First-principles data

| Formula | Space group | observed | Method | Formation energy [eV per atom] |
|---|---|---|---|---|
| InBNSb | P3m1, No. 156 | - | PBEsol | 0.11 |
| MnO2 (manganese oxide) | P-31m, No. 162 | MnO2 (β, P42/mnm): formation enthalpy = -520 kJ/mol (298.15 K) | r²SCAN | -1.94 |
| NSO3F3 | R3, No. 146 | - | r2SCAN+D4 | -0.94 |
| Zn4SbPI2 | R3m, No. 160 | - | r2SCAN+rVV10 | -0.13 |
| ordered InAs0.75P0.25 | P-43m, No. 215 | - | PET-OMat-S+D3(BJ) (machine-learned potential) | -0.17 |
| OsB5 (osmium boride) | P6/mmm, No. 191 | - | r²SCAN | 1.26 |
| Mg2Cu | Pnma | Mg2Cu (Fddd): formation enthalpy = -26.4 kJ/mol (powder, solution calorimetry in liquid tin) | r2SCAN+rVV10 | -0.01 |
| La-Au-Pb compound LaAuPb | P6_3/mmc, No. 194 | - | r²SCAN | -0.78 |
| SrMo2O4 (strontium molybdenum oxide) | P2/c, No. 13 | - | r2SCAN+U | -2.30 |
| P-AuBr | - | formation enthalpy = -14 kJ/mol (powder, 298.15 K, evaluated thermochemical table) | vdW-DF-cx | -0.03 |
| BiCuSn3Se5 | P3m1 | - | r²SCAN | -0.36 |
| Li4PbSb2 (lithium lead antimonide) | R-3m, No. 166 | - | r²SCAN | -0.56 |
| Fe2OsIr | Fm-3m | - | r²SCAN | -0.02 |
| Li6SiAs | P-6m2, No. 187 | - | r2SCAN+rVV10 | -0.47 |
| NaRhAs | P21/c | - | PBEsol | -0.47 |
| Cs2TlBiF6 (cesium thallium bismuth fluoride) | Fm-3m, No. 225 | - | HSE06 | -2.47 |